Simulation summary

We ran r2SCAN+rVV10 on ZnBi2Cs2Se5 (#62) and found that its density of states effective mass for electrons is 1.2 m_0, its effective density of states in the conduction band at 300 K is 3.3e+19 cm⁻³, its spacing of the two lowest CBs is 0.00 eV, its mh* is 1.3 m_0, its mh* (DOS) is 2.9 m_0 and its effective density of states in the valence band at 300 K is 1.2e+20 cm⁻³.

When Sb4TeSe5 (Pmn21) is calculated with HSE06 hybrid DFT, the calculated energy gap is 1.06 eV.

When CaCu(CO3)2 (P-1) is calculated with r2SCAN+U, the calculated energy gap is 2.11 eV.

When TiVInC (P-6m2) is calculated with r2SCAN meta-GGA, the bulk resistivity times mean free path along the axis where the product is largest is 57.0 ×10⁻¹⁶ Ω m².

When NbO on 6H-SiC(000-1) is calculated with r2SCAN with HSE06 band edges (remark: this method failed its lab check), the electron injection barrier is 2.04 eV and the hole injection barrier is 0.87 eV.

We ran r2SCAN meta-GGA on the neutral zirconium vacancy in Zr15Hf4ScLiO39 (#1) (Zr-rich) and found that its energy of formation is 1.53 eV.

We ran r2SCAN meta-GGA on AlPtNb6 (#200) and found that its bare conduction-electron plasma energy Ep is 3.22 eV, its ħω of the lowest plasmon is 21.08 eV, its negative of the ratio of the real to the imaginary part of the permittivity at 633 nm is 0.24, its solar absorptance at zero transmittance is 33 %, its daylight transmittance of a 10 nm film is 14 % and its average interband dielectric loss factor ε″ over the 800–2500 nm band is 62.

When cubic BaSe(100) grown on rhombohedral Ba2PCl(10-14) is calculated with r2SCAN+rVV10 with HSE06 band edges, the valence band discontinuity ΔEv (positive if higher in BaSe) is -0.792 eV and the conduction band discontinuity ΔEc (positive if higher in BaSe) is 0.0599 eV.

When Ga4Cu5Ca2 (#69) is calculated with r2SCAN meta-GGA, the Ca 3d projected DOS at the Fermi level (states/eV per Ca atom) is 0.41, the Cu 3d projected DOS at the Fermi level (states/eV per Cu atom) is 0.091, the Ga 4s projected DOS at the Fermi level (states/eV per Ga atom) is 0.064 and the Ga 4p projected DOS at the Fermi level (states/eV per Ga atom) is 0.45.

We ran PET-OMat-S (machine-learned potential) on PdNb (#129) and found that its min. optical phonon freq. at Γ (imag. as negative) is 132.2 1/cm.

We ran GFN1-xTB (tight binding) on Ga2Al3P5 (I-4m2) and found that its min. optical phonon freq. at Γ (imag. as negative) is 72.64 1/cm.

When Zn6Gd2Ge3 (#189) is calculated with r2SCAN meta-GGA, the Gd 5d orbital occupancy per atom is 2.5, the DOS-weighted average of E − EF over occupied Gd 5d states is -2.95 eV, the Gd 4f orbital occupancy per atom is 7.1, the DOS-weighted average of E − EF over occupied Gd 4f states is -5.83 eV, the Zn 3d orbital occupancy per atom is 10 and the DOS-weighted average of E − EF over occupied Zn 3d states is -8.08 eV.

When a silicon-on-gallium substitution in defect chalcopyrite Ga2ZnTe4 (site 2b at 0 0 0.5, in the growth that favours it most) is calculated with r2SCAN+rVV10 with HSE06 band edges, the ΔHf (EF = E_VBM + Eg/2) is 0.67 eV.

We ran r2SCAN+rVV10 on orthorhombic perovskite GdGaO3(100)/cubic MgS(100) and found that its work of interfacial separation is 0.863 J/m^2, its closest atomic contact across the interface is 2.08 Å and its interfacial dipole energy is -0.255 eV.

When ullmannite (NiSbS) is calculated with r2SCAN meta-GGA (remark: metallic, and in good metals electrons carry most of the heat), the B/G ratio is 1.80, the compressional wave velocity is 5.12 km/s, the transverse wave speed cT is 2.90 km/s, the average acoustic velocity is 3.22 km/s, the TD is 370 K and the minimum lattice thermal conductivity is 0.90 W/(m·K). When it is measured, the Debye temperature is 310 K (calorimetric, low-temperature heat capacity).

When Ru2TaP (#63) is calculated with r2SCAN meta-GGA, the bare conduction-electron plasma energy Ep is 2.94 eV, the smallest eigenvalue of the unscreened plasma frequency tensor is 2.32 eV, the solar absorptance at zero transmittance is 41 %, the daylight transmittance of a 10 nm film is 16 %, the hyperbolic bandwidth is 0.00 eV and the average interband dielectric loss factor ε″ over the 800–2500 nm band is 42.